Simulation summary

Al3 Ru2 [I4/mmm], under biaxial strain of -3% in the (110) plane / revTPSS / V/N 12.9 Å^3/atom
Li1 O6 Os1 Sm2 [P2_1/c] / DFT (r2SCAN) / V/N 11.9 Å^3/atom
Co1 Ge1 La2 O6 [P2_1/c] / r2SCAN+U / V/N 12.0 Å^3/atom
Au7 Pt1 [I4/mmm] / DFT-PBEsol / V/N 16.7 Å^3/atom
Mo1 Ta3 V8 [P3m1] / DFT (r2SCAN) / V/N 14.7 Å^3/atom
N2 O1 Ta2 [P2/m] / DFT (r2SCAN) / V/N 11.5 Å^3/atom
C3H5N9 [P-1] / r2SCAN+D3(BJ) / V/N 9.6 Å^3/atom [lab value: volume 9.92 Å³/atom (150 K, diffraction)]
Ca3 Pt6 Sr1 Zn2 [R3m] / PET-MAD-S 1.6 (machine-learned potential) / V/N 18.9 Å^3/atom
Cr2B [I4/mcm], +2% uniaxial strain along [001] / SevenNet-0 (machine-learned potential) / V/N 9.4 Å^3/atom [lab value: unstrained Cr2B (I4/mcm): volume 9.67 Å³/atom (diffraction)]
tungsten disulfide (WS2) [P-6m2], at p = 3 GPa / HSE06+D3 / V/N 18.2 Å^3/atom [lab value: WS2 (R3m) at ambient pressure: volume 17.74 Å³/atom (diffraction)]
Br12 Ge1 Pu7 [R-3] / r2SCAN+U / V/N 36.6 Å^3/atom
Ca1 Fe5 O15 Sr4 [P4/m] / r2SCAN+U / V/N 11.3 Å^3/atom
NiAs-type SnCu [P6_3/mmc] / PET-OMat-S (machine-learned potential) / V/N 19.4 Å^3/atom [lab value: volume 19.33 Å³/atom (diffraction)]
Pt2 S1 Se5 Ti1 [Cm] / r2SCAN+D3(BJ) / V/N 21.3 Å^3/atom
Al1 Au1 Sc1 Zn1 [F-43m] / hybrid DFT (HSE06) / V/N 17.0 Å^3/atom
orthorhombic SiS2 [Ibam] / DFT (r2SCAN) / V/N 26.6 Å^3/atom [lab value: volume 24.65 Å³/atom (diffraction)]